compound; space group; case; method; remark; result; observed
Y2MgSn2; Immm, orthorhombic; -; r2SCAN; -; "4d orbital population per Y atom (occupied states) 2.2; E_F-referenced center of mass of the occupied Y 4d partial DOS -1.74 eV; 5s orbital population per Sn atom (occupied states) 1.4; E_F-referenced center of mass of the occupied Sn 5s partial DOS -7.71 eV; 5p orbital population per Sn atom (occupied states) 3.3; E_F-referenced center of mass of the occupied Sn 5p partial DOS -2.50 eV"; -
FeGa; Cmcm; -; r2SCAN; not the ground state; "D_calc 7.885 g cm⁻³; mean distance to the closest neighbouring atom 2.434 Å; lattice parameter along the a axis 2.642 Å; unit-cell edge length b 9.424 Å; unit-cell parameter c 4.249 Å; average distance from the Ga site to its 2 nearest neighbors 2.503 Å"; -
CsBa2Cr2F11 (001) surface; I4/mmm, tetragonal; terminated by half a plane of CsF, with Cr beneath, from the bulk band edges; r2SCAN+U; -; surface EA 1.87 eV; -
Sr2Au4Sn3Ge; P-4m2, tetragonal; -; r2SCAN; -; "spectral extent of optical hyperbolicity 0.00 eV; average interband ε₂ between 800 and 2500 nm 35"; -
MoPd3; Pmm2, orthorhombic; -; PBEsol; -; "Voigt-Reuss-Hill Poisson ratio ν_VRH 0.358; longitudinal sound velocity v_l (polycrystalline) 5.314 km/s; polycrystalline transverse sound velocity 2.501 km/s; elastic-constant Debye temperature T_D 342.8 K"; -
In2Ga2AsP3; R3m, rhombohedral; under 2 GPa pressure; PBEsol; -; lowest ω_opt(Γ) (< 0 if imaginary) 38.42 cm-1; -
TbN; Fm-3m; -; revPBE+D3; -; lattice parameter along the a axis 4.904 Å; a = 4.934 Å (NaCl type)
LiSeF5; Cc, monoclinic; -; r2SCAN; -; band gap E_g neglecting spin-orbit coupling (r2SCAN) 6.01 eV; -
In6SnBi4; P-6m2, hexagonal; -; r2SCAN+rVV10; -; "ε_2 at 0.5 eV excluding the intraband (Drude) term 244; ε_2 at 0.75 eV excluding the intraband (Drude) term 137; ε_2 at 1 eV excluding the intraband (Drude) term 95; ε_2 at 1.25 eV excluding the intraband (Drude) term 61; ε_2 at 1.5 eV excluding the intraband (Drude) term 41; ε_2 at 2 eV excluding the intraband (Drude) term 26"; -
K5Pa3Te8; R-3m, rhombohedral; -; r2SCAN+rVV10; -; "Te 5s-band center vs. VBM (occupied states) -11.18 eV; 5p orbital population per Te atom (occupied states) 4.7; Te 5p-band center vs. VBM (occupied states) -2.78 eV"; -
ScVTe2; P-3m1, trigonal; -; r2SCAN+rVV10; -; "spin-spiral stabilization energy relative to the most stable collinear configuration 0.0 meV per magnetic atom; spin rotation per unit length along the spiral propagation direction 0 ° per nm; deviation from collinearity of the nearest mutually rotated spins in the spin spiral 0.00 °; proportion of the spin-twist energy penalty cancelled by competing interactions 65 %"; -
LaFe2SiN; Cmcm; -; r2SCAN; -; "plasma frequency ω_p 0.60 eV; v_F,rms 2.05 ×10⁵ m/s; λ × ρ_0 312 ×10⁻¹⁶ Ω m²; minimum plasma frequency 0.43 eV; maximum plasma frequency 0.78 eV; product of bulk resistivity and mean free path (ρ_0λ) along the optimal axis 205 ×10⁻¹⁶ Ω m²"; -
Dy3NiGaSe7; P63, hexagonal; -; r2SCAN; -; "shortest Ga–Se bond length 2.38 Å; shortest Ni–Se bond length 2.54 Å; shortest Dy–Se bond length 2.86 Å"; -
Cs2Pu3Br8; C2/m, monoclinic; -; r2SCAN+rVV10; -; V/N 39.0 A^3/atom; -
tetragonal KN3; I4/mcm; -; r2SCAN; -; "ion-clamped dielectric constant 2.48; ionic permittivity 2.75; optical refractive index 1.57; optical anisotropy Δn 0.222; normal-incidence reflectance below the band gap 0.050; α_el 5.15 Å³ per formula unit"; electronic permittivity 2.3, size of the birefringence 0.14 (at 589 nm, approximate value)
D024 HfPd3; P63/mmc; -; vdW-DF-cx; -; formation energy per atom -0.91 eV per atom; formation enthalpy -354 kJ/mol
Y2Ni4Sn3; Cmce, orthorhombic; -; r2SCAN; -; "ε_2 at 3 eV excluding the intraband (Drude) term 12; ε_2 at 5 eV excluding the intraband (Drude) term 9.3"; -
NiAs-type aluminum phosphide; P63/mmc, hexagonal; at 300 kelvin; r2SCAN; "metallic, and in good metals electrons carry most of the heat; the lattice part leaves out scattering by electrons, so may be too high"; "κ_e (Wiedemann–Franz, 300 K) 21 W/(m·K); phononic part of the thermal conductivity 7.9 W/(m·K); lattice thermal conductivity without isotope scattering 7.9 W/(m·K); lattice thermal conductivity including grain-boundary scattering (100 nm grains) 6.3 W/(m·K); thermal diffusivity α (lattice only) 3.5 mm²/s; volumetric specific heat at constant volume 2.27 MJ/(m³ K); heat-capacity-weighted relative anharmonic linewidth (% of phonon frequency) 3.2"; AlP (cubic, F-43m): thermal conductivity 92 W/(m K)
BaV(BO3)2; R-3, rhombohedral; -; r2SCAN+U and HSE06; -; frequency of the highest polar LO mode 1418 cm-1; -
CuZn(110) bonded to AlN(11−20); -; -; r2SCAN+rVV10 with HSE06 band edges; -; electron barrier height 3.04 eV; -
amorphous Ge7S55Te38; -; -; r2SCAN+rVV10; a learned potential made the glass; "mean Z*_Ge 2.97 e; mean Z*_S -1.02 e; mean Z*_Te 0.91 e"; -
SbTeSe3; P21/m, monoclinic; -; r2SCAN+rVV10; -; "L* (CIELAB colour) 71; colour parameter a* 0.00; color parameter b* -6; C* value in CIELAB color space 6"; -
Sc3RhIn3Sn2; P-62m, hexagonal; -; r2SCAN; -; product of resistivity and electron mean free path along the least favourable axis 28.9 ×10⁻¹⁶ Ω m²; -
Mg4Pd2Ag3; P-3m1; (10-10) surface, 15.6 Å film; r2SCAN; -; surface energy 1.20 J m⁻²; -